Calculated properties

BaSrNH in R3m was studied in r²SCAN, where its electronic permittivity by r2SCAN equals 5.85.
Within r²SCAN, Hf₂LuO₈Ta in Cmc2₁, No. 36 is found to have a density of 10.09 g/cm³ and a cohesive energy of 7.60 eV/atom.
BLuPt in Pnma, No. 62 (wavelength: 633, thickness: 10) was studied in PBE, for the best-conducting or the mean polarisation, where its energy of the lowest plasmon for the best-conducting or the mean polarisation equals 15.95 eV.
BrHf₂NbO₆ in Pm, No. 6 was studied in r2SCAN+rVV10, where its density equals 6.74 g/cm³, its energy above competing phases equals 90 meV/atom and its cohesive energy equals 7.05 eV/atom.
Within a fit to the RPA's screening (on r2SCAN's bands), lithium orthogermanate (Li₄GeO₄) in Cmcm, No. 63 is found to have an inverse range of the screening of 1.37 Å⁻¹.
Within GGA-PBEsol, vanadium (V) in Im-3m, No. 229 (+0.5% biaxial strain in the (001) plane) is found to have a density of states within about 0.2 eV of the Fermi level of 1.717 states/eV per atom, a mean Fermi velocity of 4.075 10⁵ m/s, a Drude plasma energy (mean over directions) of 8.384 eV, a Drude plasma energy (in the basal plane) of 8.355 eV, a Drude plasma energy (along c) of 8.441 eV and a resistivity times mean free path, ρλ (mean over directions) of 3.388 10⁻¹⁶ Ω m². In experiments on unstrained V (Im-3m), the plasma energy is 5.29 eV (from infrared Drude fit, optical), the plasma energy is 5.2 eV and the plasma energy is 4.92 eV (from infrared Drude fit, optical).
Within r²SCAN, IrTc in Pmma, No. 51 is found to have a magnetic moment of 0.00 μB/atom.
Within r2SCAN+rVV10, ordered PtTe₁.₅Se₀.₅ in P-3m1, No. 164 is found to have a magnetic moment of 0.00 μB/atom.
Within r2SCAN+U, KMoO₂ in R-3m, No. 166 is found to have a formation energy of -1.92 eV/atom.
NiPd₂Th₃ in Cmcm, No. 63 was studied in r²SCAN, where its formation energy equals -0.63 eV/atom.
RuSbZr in P-62m, No. 189 (no spin) was studied in r²SCAN, where its volume equals 19.1 Å³/atom.
AlInO₃ in R3m, No. 160 (+1.2% biaxial strain in the (0001) plane) was studied in GGA-PBE, where its volume equals 11.4 Å³/atom.
ZrTi3Sn2C2 in P3m1 was studied in r²SCAN, where its share of sunlight that a flat surface absorbs equals 47 %, its plasmonic quality −ε1/ε2 at 450 nm equals 0.00, its reflectance at 450 nm equals 48 % and its contrast of the reflectance between polarisations at 450 nm equals 4 points.
PtIBr in R-3 was studied in r2SCAN+D4, where its formation energy equals -0.21 eV/atom.
Within vdW-DF-C09, zinc-blende CdSe in F-43m is found to have a volume of 28.5 Å³/atom. As measured, CdSe (P63mc) has a volume of 28.05 Å³/atom (diffraction).
alpha-titanium was studied in r²SCAN, where its lowest optical phonon at the zone centre (negative if imaginary) equals 147.1 cm⁻¹.